{"compound": "rock-salt AgI", "system": "temperature: 300, carriers: holes, doping: 19", "method": "strained cells' stresses (r²SCAN+rVV10)", "longitudinal modulus, as AMSET was given it [GPa]": 61}
{"compound": "C₈Rb", "space_group": "P6/mmm", "method": "MACE-MPA-0 (machine-learned potential)", "elastic constant C44 [GPa]": 3.91}
{"compound": "In3AlAs4", "space_group": "Cm", "system": "+2.25% shear strain between [001] and [010]", "method": "DFT-LDA", "energy relative to the unstrained cell [meV/atom]": 1.413, "shear stress [GPa]": 0.775}
{"compound": "As₂F₁₂Mn", "space_group": "R3̄", "method": "r²SCAN+U", "volume [Å³/atom]": 13.1}
{"compound": "Mg₂Si", "space_group": "Fm3̄m", "system": "+3% uniaxial deformation along [001]", "experimental value": "unstrained Mg2Si (Fm-3m): volume = 21.22 Å³/atom (diffraction)", "method": "r²SCAN+rVV10", "volume [Å³/atom]": 21.5}
{"compound": "BMnO₃", "space_group": "R3̄", "method": "HSE06 hybrid DFT", "calculated band gap [eV]": 2.46}
{"compound": "dolomite C₂CaMgO₆", "method": "PBE0@PBE", "calculated smallest direct gap [eV]": 8.533}
{"compound": "AsBaTeTh", "space_group": "R3m", "method": "r²SCAN+rVV10, from the optical spectrum", "plasma energy of the free electrons [eV]": 3.14}